r²SCAN gives Ta₂MnSe₄ (C2/m, no. 12) (calculated at 300 K) a median phonon group velocity (heat-carrying modes, κ_max direction) of 1.5 km/s and a median τ of heat-carrying phonons along the κ_max direction of 8.2 ps.
DD-RSH-CAM gives a N-site vacancy in WYN₃ (P2₁/m, no. 11) (2e site (0.56, 0.25, 0.66)) (remark: further charges may be stable) a (3+/2+) CTL above the VBM of 1.77 eV, a (3+/2+) CTL below the CBM of 0.99 eV, a (2+/+) CTL above the VBM of 1.78 eV and a (2+/+) CTL below the CBM of 0.98 eV.
r²SCAN gives Rh₂Y₃Si₂ (Pbcm, no. 57) a mean Y Bader volume of 16.3 Å³, a mean Rh Bader volume of 24.1 Å³ and a mean Si Bader volume of 22.6 Å³.
r²SCAN predicts that HfCe₂Se₅ (Pnma, no. 62) has a convex hull distance ΔE_hull of 0.0 meV/atom, a crystal binding energy relative to isolated atoms of 5.35 eV/atom, a density ρ of 7.18 g/cm³ and a formation energy with SOC of -1.974 eV/atom.
PBEsol gives Pb₂CoFe₄ (R3̄m, no. 166) an atomic volume of 15 Å3/atom.
r²SCAN predicts that InAg₃Ca₃ (C2/m, no. 12) has a formation energy of -0.3 eV/atom.
HSE06 predicts that Nb replacing Ti in TiMg₆O₈ (Fm3̄m, no. 225) has a (+/0) CTL above the VBM of 4.15 eV and a (+/0) CTL below the CBM of 1.32 eV.
HSE06 predicts that In₄PdNi₃ (Im3̄m, no. 229) has an electronic DOS in a window of about ±0.4 eV centered on the Fermi energy of 0.342 states/eV per atom.
PBEsol predicts that Ge replacing Al (site 1 of 6) in ordered In₀.₂₅Al₀.₇₅As₀.₈₇₅Sb₀.₁₂₅ (P3m1, no. 156) (1 of 18 replaced) has a theoretical HOMO-LUMO gap of 0.000 eV.
r2SCAN+rVV10 predicts that EuInI3 (Cmcm) has a Eu–I nearest-neighbor distance of 3.20 Å and an In–I nearest-neighbor distance of 3.39 Å.
r2SCAN+U predicts that Ba₂V₅O₂₄P₄ (Cm, no. 8) has a formation energy of -2.6 eV/atom.
r2SCAN, against HSE06's band edges predicts that Ag replacing Be in BeZnS₂ (R3m, no. 160) has an acceptor CTL w.r.t. VBM of 0.93 eV and an ionisation energy of the defect's deepest level with respect to the closer band edge of 0.93 eV.
r2SCAN+rVV10 predicts that CaHBr₂ (C2/m, no. 12) has a formation energy of -1.7 eV/atom.
r2SCAN+U shifted to the HSE06 gap gives orthorhombic LuFeO3 (Pnma) a refractive index n along [100] at λ = 589 nm of 2.31, a refractive index n along [010] at λ = 589 nm of 2.25 and a refractive index along the c axis at 589 nm of 2.29.
r²SCAN predicts that Ru4ZnP2 (Pnma) has a mean Ru Bader volume of 14.6 Å³, a mean Zn Bader volume of 11.2 Å³ and a mean P Bader volume of 11.9 Å³.
r²SCAN predicts that the (101̄1) Zn₂MgN₂ surface (P3̄m1, no. 164) (terminated by Zn over N, from the bulk band edges) has a VBM depth below vacuum of 3.8 eV.
r2SCAN and HSE06 predicts that BaGeIrO₆ (P312, no. 149) (remark: signs depend on the cell's orientation) has a piezoelectric coefficient e14 of -0.09 C m⁻² and a piezoelectric coefficient e22 of 0.31 C m⁻².
r²SCAN gives Ba2CaMgAl2F14 (C2/c) a m*_DOS (electrons) of 0.52 m₀, an effective density of states for electrons at T = 300 K of 9.5e+18 per cm³, a gap to the next-higher conduction band of 0.63 eV, a valence-band hole effective mass of 11 m₀, a density of states effective mass of holes of 11 m₀ and a N_V (300 K) of 9.6e+20 per cm³.
HSE06 predicts that Zn₂OS (Pmmn, no. 59) has an atomic volume of 14 Å3/atom.
r2SCAN+rVV10 shifted to the HSE06 gap gives C₁₄H₁₀F₂N₂O₂ (P2₁/c, no. 14) a long-wavelength refractive index of 1.81, a high-frequency dielectric constant of 3.29, a RI at 589 nm of 1.88, a birefringence Δn at long wavelengths of 0.320, a double refraction for 589 nm light of 0.368 and an Abbe no. of 16.
r²SCAN predicts that CdRb₃B₅O₁₀ (P2₁/c, no. 14) has a splitting of the top two valence bands of 0.00 eV.
HSEsol gives Cs3Bi2Br9 (P-3m1) a theoretical VBM–CBM gap of 3.1 eV. As measured, it has an optical gap of 2.58 eV (layered vacancy-ordered triple perovskite, powder, 300 K, diffuse reflectance).
r2SCAN+rVV10 predicts that C₉H₁₂N₂O₅ (P2₁, no. 4) has a N 2p orbital occupancy per atom of 3.0 and an occupied N 2p band center relative to the valence band maximum of -7.07 eV.
r²SCAN predicts that BaGa2Ge2 (Cmcm) has a formation energy of -0.5 eV/atom.